Computed values

MgSb2O6 (P42/mnm) | HSE06 hybrid DFT | calculated direct band gap: 3.30 eV | calculated energy gap including spin-orbit interaction: 3.31 eV | calculated density: 6.02 g/cm3 | formation energy ΔE_cp relative to the most competing phases: -141 meV/atom [observed: optical gap = 4.05 eV (the middle of three measurements from 3.86 to 4.3 eV, at an unstated temperature), band gap = 4.05 eV (powder, UV-vis diffuse reflectance), density = 5.99 g/cm³ (byströmite, calculated from X-ray cell)]
lithium aluminum nitride (Ia-3), interstitial lithium, under the most favorable growth conditions for the defect | r2SCAN with HSE06 band edges | defect formation energy E^f for a mid-gap Fermi level: 1.01 eV
ZnGa2GeP4 (P-42m) | r2SCAN meta-GGA | calculated density: 4.15 g/cm3 | formation energy ΔE_cp relative to the most competing phases: 16 meV/atom | cohesive energy per atom: 3.46 eV atom⁻¹
HfVTe4 (P2/m) | r2SCAN+rVV10 | saturation magnetic polarisation J_s: 0.10 T | spin polarization of the density of states at the Fermi level: 43 %